DFT results

compound  symmetry  system  theory  remark  average volume per atom [Å³ per atom]  experimental value
Co6CuAg  Pmm2  -  DFT-PBEsol  -  11  -
cubic BiHgNaSr  F-43m  -  hybrid DFT (HSE06)  -  31  -
Au2WSiTe5  P-1  -  r2SCAN+rVV10  -  29  -
orthorhombic Ga2Sc  Cmcm  -  hybrid DFT (HSE06)  -  19  Ga2Sc (Imma): volume = 18.06 Å³/atom (diffraction)
monoclinic B3InN4  Pm  -  hybrid DFT (HSE06)  -  9  -
orthorhombic CoFe3Mn  Imm2  -  DFT-PBEsol  doubtful  10  -
BN  F-43m  -0.5% biaxial strain in the (111) plane  DFT (r2SCAN)  -  6  unstrained BN (F-43m): volume = 5.91 Å³/atom (diffraction)
hexagonal B8Rh6Ta7  P6/m  -  DFT (r2SCAN)  -  12  -